HfIrSn in P-62m by r²SCAN -> theoretical VBM–CBM gap 0.00 eV
SrPt4P6 in #15 by HSE06 + spin-orbit coupling -> intrinsic Seebeck coefficient along the direction of highest electrical conductivity at 600 K -451 μV/K, intrinsic Seebeck coefficient along the direction of highest electrical conductivity at 900 K -336 μV/K, thermoelectric power of the undoped crystal along its second-best conducting axis at 600 K -11 μV/K, thermoelectric power of the undoped crystal along its second-best conducting axis at 900 K -9 μV/K, thermopower S at 600 K (undoped, direction of third-highest electrical conductivity) 27 μV/K, thermopower S at 900 K (undoped, direction of third-highest electrical conductivity) -16 μV/K
Zn5SeTe4 in #82 by r²SCAN -> volume per atom 27.3 Å³ per atom
TlLaMgTe3 in #63 by r2SCAN+rVV10 -> V_zz(Tl) -5.58 ×10²¹ V/m², η_Q(Tl) 0.15, V_zz(La) 5.26 ×10²¹ V/m², η_Q(La) 0.26, absolute value of the nuclear quadrupole coupling constant of lanthanum 26.2 MHz, highest nuclear quadrupole resonance frequency of lanthanum 5.58 MHz
CoCu3Al2 in #99 by MACE-MPA-0 (machine-learned potential) -> wavenumber of the lowest-lying optical phonon at the Brillouin zone centre (negative if imaginary) 116.6 cm⁻¹
RbLiHg2Cl6 in #148 by HSE -> theoretical E_g (direct) 3.90 eV, bandgap calculated with spin–orbit coupling (SOC) 3.85 eV, theoretical minimum direct band gap with spin-orbit coupling 3.86 eV
C15H12Br2N2O3 in #9, Va_H, site 4a at 0.25 0.03 0.76, in equilibrium with the phases into which the crystal would decompose by r2SCAN+rVV10 with HSE06 band edges (remark: further charges may be stable) -> defect formation energy ΔH_D,q (q = +1, E_F = E_V) 2.08 eV, defect formation energy ΔH_D,q (q = 0, E_F = E_V) 1.43 eV, defect formation energy ΔH_D,q (q = -1, E_F = E_V) 3.04 eV
CaFe4P12 in #204 by r²SCAN -> mass per unit volume 4.48 g/cm3
filled skutterudite CeFe4P12 in Im-3, on the r2SCAN structure by G0W0 from r2SCAN -> theoretical VBM–CBM gap 0.75 eV [measured: band gap 0.13 eV (filled skutterudite, single crystal, fit to activated behaviour)]
PbSnCdSe3 in #5 by HSE -> volume per atom 26.6 Å³ per atom
Zn2GeSiN4 in #4, at 600 K by r²SCAN -> ω at 50% κ_ph accumulation (100 nm grains) 98 cm⁻¹, ω at 90% κ_ph accumulation (100 nm grains) 182 cm⁻¹
TiW2O8 in Cm by r2SCAN+U -> mass per unit volume 6.10 g/cm3, E_hull (compound itself excluded from the hull) 65 meV atom⁻¹